LiGdTe₂ (space group R-3m) / r2SCAN+rVV10 / electric field gradient (EFG) Vzz at lithium nuclei: 0.008 ×10²¹ V/m² / EFG asymmetry parameter η at the Li site: 0.01 / abs(CQ) for Li: 0.0074 MHz / highest-frequency Li NQR line: 0.0037 MHz / electric field gradient (EFG) Vzz at gadolinium nuclei: -0.38 ×10²¹ V/m² / EFG asymmetry parameter η at the Gd site: 0.17
La₂Cu₂Ga₃ (space group C2/m) / DFT-r2SCAN / ħω_p: 3.60 eV / rms electron group velocity at EF: 4.24 ×10⁵ m/s / electrical resistivity times electron MFP: 17.4 ×10⁻¹⁶ Ω m² / smallest principal plasma frequency: 3.46 eV / maximum Drude plasma frequency: 3.79 eV / ρλ along the most favorable axis: 16.1 ×10⁻¹⁶ Ω m²
ordered Mg₀.₅Zn₁.₅Ni (space group P6/mmm) / DFT-r2SCAN / resistivity–mean free path product along the worst axis: 14.6 ×10⁻¹⁶ Ω m²
ordered AgAuTe₀.₅Se₀.₅ (space group Cmm2) / rVV10 / Debye characteristic temperature from elastic data: 128.0 K
lead(IV) oxide (space group C2/m), (001) surface plane, 8.4 Å slab / DFT-r2SCAN / VBM depth below vacuum: 7.8 eV
Cs₂ZrAs₂O₆ (space group P-3m1) / r2SCAN + SOC / valence-band spin splitting Δv: 0.00 meV / valence-band spin-splitting coefficient α: 0.00 eV Å / CB spin splitting: 0.00 meV / conduction-band spin-splitting constant α: 0.00 eV Å
PtAg2Au (space group P4/mmm) / PET-OMAD-S (machine-learned potential) (remark: doubtful: the cell and its end members may not have kept one structure) / mixing enthalpy with respect to Pm-3m PtAg₃ and Pm-3m PtAu₃: -25.83 meV per atom
lithium metagermanate (space group Imm2) / DFT-HSE06 / mean atomic volume: 10 Å3/atom [lab value: Li2GeO3 (Cmc21): volume 10.66 Å³/atom (diffraction)]
Ga3AlN4 (space group Pm), holes / HSE06 + SOC / absolute Seebeck coefficient S(T = 300 K) at doping level N = 1e+18 cm⁻³: 586 uV/K / absolute Seebeck coefficient S(T = 300 K) at doping level N = 1e+19 cm⁻³: 391 uV/K / absolute Seebeck coefficient S(T = 300 K) at doping level N = 1e+20 cm⁻³: 214 uV/K / absolute Seebeck coefficient S(T = 300 K) at doping level N = 1e+21 cm⁻³: 86 uV/K
F-43m ZnTe(110) on R3m GeTe(11-20) / r2SCAN+rVV10 with HSE06 band edges / conduction band offset of ZnTe with respect to GeTe: 0.712 eV
P-3m1 SnS2(0001) on I-42d CuAlS2(101) / r2SCAN+rVV10 / work of separation (WoS): 0.271 J/m^2 / shortest distance across the interface: 2.21 angstrom / interface dipole Δ: -0.0904 eV
AgMn2InTe4 (space group I-42m), at 300 K / r2SCAN+rVV10 / wavenumber below which modes carry 50% of the heat in a polycrystal with 100 nm grains: 29 cm-1 / wavenumber below which modes carry 90% of the heat in a polycrystal with 100 nm grains: 82 cm-1
Na₁₄Mn₂O₉ (space group P-3), (10-10) surface plane, terminated by Na₂MnO₂ over NaO, from the bulk band edges / DFT-HSE06 / CBM depth below vacuum: 1.4 eV
Zr₃MnAl₃Ge₂ (space group P-62m) / r2SCAN + SOC / μ_orb of Zr (spins ∥ [210]): -0.002 μB
CaTi₂O₅ (space group Pbam) / DFT-r2SCAN / bulk modulus: 137 GPa
La₂SeF₄ (space group P4₂/mnm) / DFT-r2SCAN / electric field gradient (EFG) Vzz at fluorine nuclei: -4.22 ×10²¹ V/m² / EFG asymmetry parameter η at the F site: 0.42
HfSn₃O₈ (space group P2/c) / DFT-r2SCAN / bulk modulus K: 199 GPa
Ba₂Ir₃O₈ (space group C2/m) / DFT-r2SCAN / calculated energy band gap: 0.3 eV
MnCrB₂ (space group Amm2) / DFT-PBEsol / mean atomic volume: 8 Å3/atom
In2WO4 (space group P-3m1) / r2SCAN+U / energy above hull (E_hull): 228 meV per atom / ρ_calc: 5.86 g/cm³
alpha-CaAlF5 (space group C2/c), Ti on Al's site / r2SCAN with HSE06 band edges / trap level Et − Ev (+/0): 4.92 eV / donor ionization energy (+/0): 4.71 eV / acceptor ionization energy (0/-): 8.29 eV / trap depth Ec − Et (0/-): 1.35 eV
NbP₃O₉ (space group Cc) / DFT-r2SCAN / shear modulus μ: 27.0 GPa / E: 67.3 GPa / Poisson ratio (ν): 0.25 / ρ_calc: 3.10 g/cm³ / bulk modulus: 42.4 GPa / Ranganathan–Ostoja-Starzewski anisotropy index: 1.0
Hf₆CrSi₂ (space group P-62m) / DFT-r2SCAN (remark: metallic, and in good metals electrons carry most of the heat) / Pugh's ratio B/G: 1.81 / longitudinal sound velocity: 4.32 km/s / shear sound velocity: 2.43 km/s / Debye velocity: 2.71 km/s / Debye temperature θD: 302 K / minimum lattice thermal conductivity: 0.72 W/(m·K)
ordered Ge₀.₅Si₀.₅O₂ (space group P222₁), keeping the SnSiO₄ lattice / r2SCAN+rVV10 / calculated energy band gap: 4.5 eV
Rb₂AgCl₃ (space group Pnma) / r2SCAN+rVV10 / hole effective mass along b: 2.4 m₀
AgAl5Se8 (space group P-42m), at 600 K / r2SCAN+rVV10 / κL along a in a single 100 nm grain: 1.5 W/(m·K) / single-grain lattice thermal conductivity κl (b axis, 100 nm grain): 1.5 W/(m·K) / lattice thermal conductivity along the c axis within a single 100 nm grain: 0.32 W/(m·K)
NbNF2 (space group Pbca) / r2SCAN+rVV10 / enthalpy of formation: -2.4 eV atom⁻¹
Cu₂Zn₀.₂₅Mg₀.₇₅SiS₄ (space group Pmn2₁), randomly mixed alloy / DFT-r2SCAN / mean atomic volume: 18 Å3/atom
CuScSnS₃ (space group Cmc2₁) / DFT-HSE06 / calculated smallest direct band-gap energy Eg,dir: 2.13 eV / calculated band gap with SOC: 1.96 eV
MgGa₄Al (space group P-6m2) / DFT-r2SCAN / Ga 4s electron count per atom (filled states): 1.1 / normalized first moment of the occupied Ga 4s projected density of states about EF: -6.62 eV / Ga 4p electron count per atom (filled states): 2.3 / normalized first moment of the occupied Ga 4p projected density of states about EF: -3.84 eV / Al 3p electron count per atom (filled states): 1.6 / normalized first moment of the occupied Al 3p projected density of states about EF: -4.93 eV
CaCu₃Sn₄O₁₂ (space group Im-3) / r2SCAN and HSE06 / highest longitudinal-optic (LO) polar mode frequency: 728 cm-1
LaAg4Ga8 (space group I4/mmm) / DFT-r2SCAN / CIE 1976 lightness: 87 / CIE 1976 a* coordinate: 1 / CIELAB yellow-blue coordinate b*: 2 / colour coordinate C* (CIELAB): 2